Within DFT-PBEsol, Ag2MgSnTe4 (I-4, tetragonal) (+1.2% axial strain in the [100] direction) is found to have a V/N of 32.7 Å³ per atom.
AuFeO6Sr2 (C2/m, monoclinic) was studied in r²SCAN+U, where its V/N equals 12.3 Å³ per atom.
Within DFT-r2SCAN, Co3VZr2 (P6_3/mmc, hexagonal) is found to have a V/N of 14.2 Å³ per atom.
Cu2LaZn2 (I4/mmm, tetragonal) was studied in AM05, where its V/N equals 17.7 Å³ per atom.
ordered MoTa0.5Nb0.5C2 (Pmmm, orthorhombic) was studied in DFT-HSE06, where its V/N equals 10.6 Å³ per atom.
La6FeTl2 (P-62m) was studied in r²SCAN+rVV10, where its V/N equals 31.1 Å³ per atom.
Experimentally, NiH6C4O6 (P21/c) has a volume of 9.56 Å³/atom (298 K, diffraction). Within r²SCAN+U+rVV10, NiH6C4O6 (P2_1/c, monoclinic) is found to have a V/N of 8.6 Å³ per atom.
Experiment gives unstrained Ir (Fm-3m) a volume of 14.15 Å³/atom (diffraction). fcc Ir (Fm-3m) (-0.8% uniaxial strain along [110]) was studied in r²SCAN+rVV10, where its V/N equals 14.2 Å³ per atom.
Within r²SCAN+rVV10, chalcopyrite GeSb2Zn (I-42d, tetragonal) is found to have a V/N of 28.1 Å³ per atom.
AlO6Y3 (Cmc2_1, orthorhombic) (at 9 gigapascals) was studied in PET-MAD-S 1.6 (machine-learned potential), where its V/N equals 12.4 Å³ per atom.
KLa3Sc2Ru4As4O5 (P4/mmm) was studied in DFT-r2SCAN, where its V/N equals 16.9 Å³ per atom.
Within DFT-r2SCAN, CGaTi2 MAX phase ((11-20)-plane biaxial strain: -3%) is found to have a V/N of 13.0 Å³ per atom.
Within DFT-r2SCAN, AlHfTa8 (C2/m, monoclinic) is found to have a V/N of 18.2 Å³ per atom.
Within DFT-r2SCAN, La2Pd3AgZn4 (P-4m2) is found to have a V/N of 19.7 Å³ per atom.
orthorhombic AlPdTb was studied in DFT-r2SCAN, where its V/N equals 19.8 Å³ per atom.
Within DFT-r2SCAN, Mg6IrPd2 (P-3m1) is found to have a V/N of 17.1 Å³ per atom.
When Cr4Si5Zr2 (Ibam) is measured, the volume is 13.99 Å³/atom (diffraction). Within DFT-r2SCAN, Cr4Si5Zr2 (Ibam, orthorhombic) is found to have a V/N of 14.1 Å³ per atom.
Ge3Ni2Y2 (Cmcm, orthorhombic) was studied in DFT-r2SCAN, where its V/N equals 17.5 Å³ per atom.
Y2Ga2AlAs5 (R3m) was studied in DFT-HSE06, where its V/N equals 27.0 Å³ per atom.
ordered Cd0.6Zn0.4Te (R3m, rhombohedral) was studied in DFT-PBEsol, where its V/N equals 31.6 Å³ per atom.
When MoO3 (Pnma) is measured, the volume is 12.68 Å³/atom (diffraction). Within rev-vdW-DF2, molybdite (molybdic anhydride) is found to have a V/N of 12.9 Å³ per atom.
Within DFT-PBEsol, Au2BaP2 (I4/mmm, tetragonal) is found to have a V/N of 20.4 Å³ per atom.
Within DFT-r2SCAN, Ca2PtP (Amm2) is found to have a V/N of 22.9 Å³ per atom.
NiAs-type aluminum monophosphide (P6_3/mmc, hexagonal) ((11-20)-plane biaxial strain: -1.5%) was studied in DFT-r2SCAN, where its V/N equals 15.7 Å³ per atom.
When unstrained RuAl (Pm-3m) is measured, the volume is 13.39 Å³/atom (diffraction). Within r²SCAN-L, B2 ruthenium monoaluminide (Pm-3m, cubic) ((110)-plane biaxial strain: -0.5%) is found to have a V/N of 13.3 Å³ per atom.
BaMgSr2 (P4/mmm, tetragonal) was studied in DFT-PBEsol, where its V/N equals 45.6 Å³ per atom.
C4Ca3Ni (C2/m, monoclinic) was studied in DFT-r2SCAN, where its V/N equals 15.4 Å³ per atom.
Sb2ZnZr6 (P-62m, hexagonal) was studied in vdW-DF2, where its V/N equals 23.5 Å³ per atom.
GaRu2Sc3 (P4/mmm, tetragonal) was studied in r²SCAN+D3(BJ)-ATM, where its V/N equals 17.0 Å³ per atom.
Within DFT-PBEsol, NbW2RuN4 (P3m1) is found to have a V/N of 10.1 Å³ per atom.
Br5MnRb3 (I4/mcm, tetragonal) was studied in r²SCAN+U+rVV10, where its V/N equals 34.5 Å³ per atom.
Within r²SCAN+U, Ni2O6PaTl3 (C2/m, monoclinic) is found to have a V/N of 14.7 Å³ per atom.